Crystal; Symmetry; System; observed; Functional; Volume [Å³/atom]
tetragonal VN (vanadium nitride); No. 109; -; VN (Fm-3m): volume 8.79 Å³/atom (diffraction); r2SCAN; 8.5
2H-germanium; -; uniaxial [11̄00] strain of +1%; unstrained Ge (Fd-3m): volume 22.64 Å³/atom (298 K, diffraction); rSCAN; 23.0
monoclinic In₇Ge₃; No. 11; -; -; r2SCAN; 25.6
Lu2RuB6; Pbam; -; -; r2SCAN; 10.1
monoclinic K₂AgCdBr₆; No. 14; -; -; r²SCAN+rVV10; 30.0
triclinic Cs₈CrO₅(N₃)₃F; No. 1; -; -; r²SCAN+rVV10; 23.0
cubic PbSnTe₂; No. 227; -; -; r²SCAN+rVV10; 33.0
orthorhombic Y₂NiPdGa; No. 44; -; -; r2SCAN; 19.6
NaPt2Ga2; P4/mbm; -; -; r2SCAN; 16.1
PbSn2ZnS4; P4mm; -; -; r2SCAN; 23.7
tetragonal PtAg₄Zn₅; No. 123; -; -; r2SCAN; 15.3
tetragonal BaZn₂Ge₂; No. 139; -; -; r2SCAN; 21.6
monoclinic KCaSnCl₅; No. 15; -; -; r²SCAN+rVV10; 31.1
tetragonal MgGeP₂ (magnesium germanium phosphide); No. 122; uniaxial [001] strain of +0.8%; -; r2SCAN; 22.1
double perovskite Ca₂CoReO₆; -; -; -; r²SCAN+U; 11.6
rhombohedral Mg₄CuAg₂; No. 166; -; -; r2SCAN; 19.0